Q: What does r2SCAN give for YPd3Al2 (space group No. 191)?
A: The interband imaginary permittivity ε″ at 3 eV is 8.1 and the interband imaginary permittivity ε″ at 5 eV is 7.0.

Measurements on BN (r-BN, R3m) at ambient pressure find a = 2.504, c = 10.01 Å. Measurements on BN (rhombohedral, R3m) at ambient pressure find a density of 2.25 g/cm³.
Q: What does r2SCAN+rVV10 give for rhombohedral boron nitride (external pressure of 1.5 GPa)?
A: The lattice parameter a is 2.499 angstrom, the c is 9.387 angstrom, the mass density is 2.435 g/cm3, the average nearest-neighbour interatomic distance is 1.443 angstrom, the shortest N nearest-neighbour distance is 1.443 angstrom and the d_max from N to its first coordination shell is 1.443 angstrom.

Q: What does HSE06 give for V2ReO7 (space group Pa-3)?
A: The volume is 16 Å^3/atom.

Task: estimate the r2SCAN result for Zr2TaAg (space group No. 47).
Answer: R(450 nm) 52 %, R(550 nm) 62 %, R(633 nm) 60 % and R(650 nm) 60 %

Q: What does HSE06 give for AgInSeS(011) (space group No. 24) (outermost layer S, subsurface In, from the bulk band edges)?
A: The surface ionization energy is 6.3 eV.

Q: What does HSE06 give for PuH2CP2O6 (space group No. 12)?
A: The calculated minimum vertical gap between the valence and conduction bands is 3.13 eV.

Task: estimate the HSE06 result for Sm2HfS5 (space group No. 62) (remark: 4f levels left out).
Answer: calculated bandgap energy 1.9 eV

Task: estimate the r2SCAN+rVV10 result for amorphous La61Si20Hf14Ta5 oxide (remark: a learned potential made the glass).
Answer: phonon heat capacity C_v(100 K) in the harmonic approximation 0.165 J/(g K), phonon heat capacity C_v(150 K) in the harmonic approximation 0.234 J/(g K), phonon heat capacity C_v(200 K) in the harmonic approximation 0.283 J/(g K), phonon heat capacity C_v(250 K) in the harmonic approximation 0.319 J/(g K), phonon heat capacity C_v(300 K) in the harmonic approximation 0.345 J/(g K) and phonon heat capacity C_v(400 K) in the harmonic approximation 0.380 J/(g K)

Q: What does r2SCAN+rVV10 give for a BaO(100)/KCl(100) stack?
A: The separation work is 0.247 J/m², the d_min (film–substrate) is 3.27 angstrom and the interface dipole potential is 0.107 eV.

In experiments on TiO2 (rutile, P42/mnm), the mean surface energy is 2.2 J/m² (calorimetry).
Task: estimate the r2SCAN result for rutile titania(100).
Answer: γ_surf 0.9 J/m²

Task: estimate the r2SCAN result for Pb2CdOsO6 (space group No. 14).
Answer: n(Pb 6s) per atom summed over filled states 1.8, lead 6s band centre (filled states only, Fermi level at zero) -6.72 eV, n(Pb 6p) per atom summed over filled states 0.9, lead 6p band centre (filled states only, Fermi level at zero) -4.42 eV, n(Cd 4d) per atom summed over filled states 9.9 and cadmium 4d band centre (filled states only, Fermi level at zero) -8.15 eV

Q: What does r2SCAN+U give for Ca2Co3O8 (space group No. 186)?
A: The n(Co 3d) per atom summed over filled states is 6.9, the centroid of the occupied Co 3d PDOS (E_VBM = 0) is -3.32 eV, the n(O 2p) per atom summed over filled states is 5.0 and the centroid of the occupied O 2p PDOS (E_VBM = 0) is -2.75 eV.

Task: estimate the r2SCAN+rVV10 result for C14H10N4O6 (space group No. 14).
Answer: minimum hydrogen–nitrogen bond distance d_min 1.02 angstrom, minimum carbon–hydrogen bond distance d_min 1.08 angstrom, minimum oxygen–nitrogen bond distance d_min 1.22 angstrom, minimum carbon–oxygen bond distance d_min 1.24 angstrom and nearest-neighbour C–C distance 1.38 angstrom

Q: What does r2SCAN+rVV10 give for a self-trapped electron polaron in chalcopyrite In0.5Al0.5As (remark: no self-trapped carrier was found)?
A: The self-trapping energy is 0.00 eV.

Task: estimate the r2SCAN result for amorphous Si76Mg17Ti7 oxide (remark: a learned potential made the glass).
Answer: formation energy -2.923 eV/atom

Task: estimate the r2SCAN+rVV10 result for C7H13Cl3HgN2 (space group Cc).
Answer: ΔE_hull 170 meV per atom, cohesive energy 4.07 eV/atom, mass density 2.37 g/cm3 and DFT+SOC formation energy -0.274 eV/atom

Q: What does HSE06 give for MgNiO3(010) (space group No. 62) (outermost layer O, subsurface Ni, from the bulk band edges)?
A: The surface ionization energy is 8.6 eV.

Q: What does ensemble Monte Carlo (on r2SCAN's valleys corrected by HSE06) give for BeAlAsTe (space group No. 160) (bands: hse06, direction: fastest, kelvin: 300, field: 100, length: 50)?
A: The maximum of the electron velocity–field curve is 1.16 10⁷ cm/s, the electric field to reach 90% of the maximum electron drift velocity is 80 kV/cm, the electron velocity roll-off from the peak field E_p to 2E_p is 10 %, the electron drift velocity at 100 kV/cm is 1.11 10⁷ cm/s, the average electron energy at 100 kV/cm is 0.116 eV and the electron ⟨v⟩ over the first 50 nm travelled at F = 100 kV/cm is 1.13 10⁷ cm/s.

Q: What does r2SCAN+rVV10 shifted to the HSE06 gap give for Cs3Nb2S11 (space group No. 14)?
A: The calculated onset energy in excess of the band gap E_g is 0.02 eV, the optical absorption edge at 10 μm⁻¹ (direct transitions only) is 2.90 eV, the direct absorption coefficient at 589 nm is 0.00 per μm and the ideal PCE at 0.5 μm absorber thickness (direct transitions only) is 14.0 %.

Q: What does r2SCAN give for LaNiIn3 (space group No. 107)?
A: The partial DOS of La 5d states at E_F per eV and La atom is 0.77, the partial DOS of La 4f states at E_F per eV and La atom is 0.097, the partial DOS of Ni 3d states at E_F per eV and Ni atom is 0.49, the partial DOS of In 5s states at E_F per eV and In atom is 0.040 and the partial DOS of In 5p states at E_F per eV and In atom is 0.29.

Q: What does r2SCAN with HSE06 band edges give for Ge_{Si} in zinc blende Ge0.5Si0.5 (growth conditions most conducive to defect formation)?
A: The defect formation energy ΔH_D,q (q = 0, E_F = E_V) is -0.05 eV.

Q: What does r2SCAN+rVV10 shifted to the HSE06 gap give for PtSc7Br12 (space group R-3)?
A: The static refractive index n(0) is 2.58, the electronic dielectric constant is 6.66, the n(589 nm) is 2.50, the double refraction at long wavelengths is 0.154, the birefringence (λ = 589 nm) is 1.534 and the optical absorption edge at 1 μm⁻¹ (direct transitions only) is 1.29 eV.

Q: What does r2SCAN give for NaLi2TcO4 (space group I-42m)?
A: The electron DOS mass m_de is 9.3 mₑ, the effective DOS N_c (T = 300 K) is 7.1e+20 cm⁻³, the E(next same-spin CB) − E(lowest CB) is 0.08 eV, the effective mass of holes is 7.7 mₑ, the valence-band density-of-states effective mass is 8.6 mₑ and the hole effective density of states (Nv) at 300 K is 6.3e+20 cm⁻³.

In experiments on VSe2 (1T trigonal, P-3m1), the bulk modulus is 46.5 GPa (300 K, high-pressure powder x-ray diffraction).
Q: What does r2SCAN+rVV10 give for vanadium diselenide (space group No. 160)?
A: The shear elastic modulus is 25.4 GPa, the modulus of elasticity in tension is 63.7 GPa, the Poisson coefficient is 0.25, the mass density is 5.63 g/cm3, the bulk modulus is 33.9 GPa and the universal anisotropy index (5G_V/G_R + K_V/K_R − 6) is 3.8.

Q: What does r2SCAN give for YNiAl (space group Pnma)?
A: The bulk modulus B is 99 GPa.

Task: estimate the r2SCAN+rVV10 result for P-6m2 TaN(10-10) on F-43m ZnTe(110).
Answer: d_min (film–substrate) 2.07 angstrom and interface dipole potential 0.342 eV

Task: estimate the r2SCAN+rVV10 result for HgCd2Se2S (space group Cmc21) (at 300 K).
Answer: 50% quantile of the κ_L-weighted phonon frequency distribution 21 1/cm and 90% quantile of the κ_L-weighted phonon frequency distribution 89 1/cm

Q: What does r2SCAN+rVV10 give for FeTa2Se5 (space group Cmcm)?
A: The mean Bader atomic volume of iron is 12.0 Å^3, the mean Bader atomic volume of tantalum is 13.3 Å^3 and the mean Bader atomic volume of selenium is 27.8 Å^3.

Q: What does r2SCAN give for CeSc3In4(BO3)8(01-12) (space group No. 148)?
A: The γ_surf is 0.9 J/m².

Q: What does PBEsol give for Ca2HFBr2 (space group No. 115) (remark: doubtful: it relaxed to a cell whose proportions differ from the given one's by over 8%)?
A: The static k value is 8.

Task: estimate the r2SCAN result for Hf2TiZnN (space group P4/mmm).
Answer: minimum titanium–nitrogen bond distance d_min 2.02 angstrom, minimum hafnium–nitrogen bond distance d_min 2.20 angstrom and minimum hafnium–zinc bond distance d_min 2.99 angstrom

Task: estimate the PBEsol result for CdWN2 (space group P63mc) (on the lattice of ZnWN2).
Answer: lowest q = 0 optical phonon frequency ν_opt (minus sign if imaginary) -52.34 1/cm